DFT results

Be in P63/mmc, +2.4% uniaxial strain along [0001] by optB88-vdW → cell volume per atom 8.1 Å3/atom; vs observed: unstrained Be (P63/mmc): volume 8.11 Å³/atom (diffraction)
YCo₂Si in R3̄m by PBE → calculated density 6.04 g/cc, E_hull (compound itself excluded from the hull) 104 meV/atom, cohesion energy 5.19 eV per atom, electronic density of states at the Fermi level N(EF) 0.88 per eV per atom
MoSTe, 2D form, under an in-plane biaxial strain of -1% by Stillinger-Weber (force field) → lowest optical phonon frequency at Γ (imaginary shown as negative) 157.6 cm-1
NbFeAs in P6̄2m by PBE → highest magnetic moment on any atom 1.41 Bohr magnetons, magnetic polarization J 0.00 T, abs(P(EF)) 0.0 %, E(lowest non-FM order) − E(FM) -35 meV per magnetic atom